cubic Rb4ClF3 (Pm-3m) by PBEsol -> K0 23 GPa
NbIr2Al (P4/mmm) by PET-OMAD-S (machine-learned potential) -> K0 240 GPa
tetragonal Sn4IrNa (I4/mcm) by r2SCAN -> K0 32 GPa
chalcopyrite cadmium tin phosphide (I-42d) by r²SCAN+D3(BJ) -> K0 68 GPa
InAl3As4 (R3m) by PBEsol -> K0 67 GPa
orthorhombic CuTaSi (Pnma), non-spin-polarized by r2SCAN -> K0 207 GPa
rock-salt CdTe (Fm-3m) by PET-OMAD-S (machine-learned potential) -> K0 49 GPa; vs experiment: bulk modulus = 68.7 GPa (6-coordinate, high-pressure phase)
LuN (Fm-3m) by PBEsol -> K0 185 GPa
Na2MnTe2 (Ibam) by r²SCAN+rVV10 -> K0 24 GPa
cubic ordered Ba0.25Sr0.75S (Pm-3m) by r2SCAN -> K0 50 GPa
cubic Ir2Sr (Fd-3m) by PET-OMAD-S (machine-learned potential) -> K0 157 GPa; vs experiment: bulk modulus = 148.7 GPa (cubic Laves phase C15 (MgCu2 type))
hexagonal Al3NiTi2 (P63/mmc) by PBE -> K0 126 GPa